DFT results

1. BaZn3V2O8(OH)2 [R-3m], H vacancy, in the growth that favours it most: r2SCAN with HSE06 band edges (remark: further charges may be stable; By its imaginary polar vibration the perfect crystal would distort at 0 K, and these numbers are for the undistorted form) E$_{form}$ at the VBM (q = 0) 1.94 eV, E$_{form}$ at the VBM (q = -1) 3.13 eV
2. ScHf$_2$Ni$_9$ [P4/mmm]: r2SCAN μ_0M_s 0.014 T, spin polarisation at the Fermi level -41 %
3. SrMgP$_2$O$_7$ (strontium magnesium pyrophosphate) [P2$_1$/c]: a hybrid's calculation of manganese's light (HSE06 ΔSCF on r2SCAN+U's structure, scaled to measurement) Mn²⁺ emission energy 1.839 eV
4. Hf$_2$Ga [I4/mcm]: r2SCAN unscreened free-electron (Drude) plasma energy 4.19 eV, unscreened plasma energy (minimum over polarisation directions) 3.46 eV, lowest plasmon energy 16.97 eV, total solar absorptance of an opaque surface 46 %, T$_{vis}$ of a 10 nm film 35 %, hyperbolic window width 0.00 eV
5. La5Pd2O12 [C2/m]: r2SCAN density of states at the Fermi level 0.38 per eV per atom
6. YbRhIn4 [Pmma]: r2SCAN mean Bader charge on ytterbium atoms 1.34 e, mean Bader charge on rhodium atoms -1.09 e, mean Bader charge on indium atoms -0.06 e
7. Ca$_3$Ge$_3$Mo$_2$O$_{12}$ [Ia$\bar{3}$d]: r2SCAN+U mean Bader charge on calcium atoms 1.63 e, mean Bader charge on germanium atoms 2.43 e, mean Bader charge on molybdenum atoms 2.01 e, mean Bader charge on oxygen atoms -1.35 e
8. YZr$_4$O$_9$ [P1]: HSE06 calculated electronic band gap 0.96 eV
9. CaNiPt$_2$ [R$\bar{3}$m]: r2SCAN plasma frequency 3.55 eV, rms Fermi velocity ⟨v_F²⟩^(1/2) 3.78 ×10⁵ m/s, product of resistivity and mean free path 15.7 ×10⁻¹⁶ Ω m², lowest Drude plasma frequency 2.40 eV, maximum plasma frequency 4.01 eV, product of resistivity and electron mean free path along the most favourable axis 12.8 ×10⁻¹⁶ Ω m²
10. In(IO$_3$)$_3$ (indium iodate) [P6$_3$]: r2SCAN In 5s electron count per atom (filled states) 0.5, DOS-weighted average of E − E$_{VBM}$ over occupied In 5s states -5.35 eV, In 5p electron count per atom (filled states) 0.7, DOS-weighted average of E − E$_{VBM}$ over occupied In 5p states -3.85 eV, I 5p electron count per atom (filled states) 2.2, DOS-weighted average of E − E$_{VBM}$ over occupied I 5p states -4.65 eV
11. Cs2WBr4F2 [No. 139]: r2SCAN+U+rVV10 NN W–F separation 1.86 Å, NN W–Br separation 2.60 Å, NN Cs–Br separation 3.65 Å
12. rock-salt niobium carbide: r2SCAN lattice parameter a 4.482 Å, calculated density 7.741 g cm⁻³, mean nearest-neighbor separation 2.241 Å, shortest interatomic distance involving Nb 2.241 Å [measured: a = 4.44 Å (NaCl type), density 7.8 g/cm³ (fcc, pyrolytic deposit)]
13. Mg$_2$Co$_3$O$_8$ [P6$_3$mc], calculated at 600 K: r2SCAN+U lattice thermal conductivity 10 W/(m K), κ$_{lat}$ without phonon-isotope scattering 10 W/(m K), lattice thermal conductivity κ$_L$ for 100 nm grains 7.1 W/(m K), phononic thermal diffusivity 2.7 mm²/s, constant-volume heat capacity 3.80 MJ/(m³ K), anharmonic linewidth/frequency (heat-capacity-weighted, %) 1.6
14. Sr6Te3SeS2 [C2/m], (131) surface, ending in Sr6Te3SeS2 over Sr6Te3SeS2, from the bulk band edges: r2SCAN+rVV10 VBM depth below vacuum 4.45 eV
15. L12 Mn3Ir [Pm-3m], dilute Sn solute: r2SCAN (remark: it replaces Ir) E$_{sol}$ at the solubility limit 0.42 eV, relaxation volume ΔV$_{rel}$ 7.9 Å³ per solute atom
16. cubic BaNbO$_3$, P = 5 GPa: PET-OMAD-S (machine-learned potential) compression modulus 199 GPa